Computed values

1. trigonal LaMgAlSiN4 in P31: an estimate of Ce³⁺'s light (r2SCAN+U ΔSCF and a learned potential's force constants) Ce(III) luminescence Stokes shift (est.) 0.24 eV, estimated bandwidth of each component of the Ce³⁺ emission doublet at 300 K 214 meV
2. tetragonal BaMg2Ga2N4 in P4/m: an estimate of Ce³⁺'s light (r2SCAN+U ΔSCF and a learned potential's force constants) Ce(III) luminescence Stokes shift (est.) 0.08 eV, estimated bandwidth of each component of the Ce³⁺ emission doublet at 300 K 114 meV
3. monoclinic BaCa4Si2N6 in C2/c: an estimate of Ce³⁺'s light (PBEsol ΔSCF and a learned potential's force constants) Ce(III) luminescence Stokes shift (est.) 0.60 eV, estimated bandwidth of each component of the Ce³⁺ emission doublet at 300 K 320 meV
4. LuY2AlO6 in P21/c: an estimate of Ce³⁺'s light (r2SCAN+U ΔSCF and a learned potential's force constants) Ce(III) luminescence Stokes shift (est.) 0.54 eV, estimated bandwidth of each component of the Ce³⁺ emission doublet at 300 K 296 meV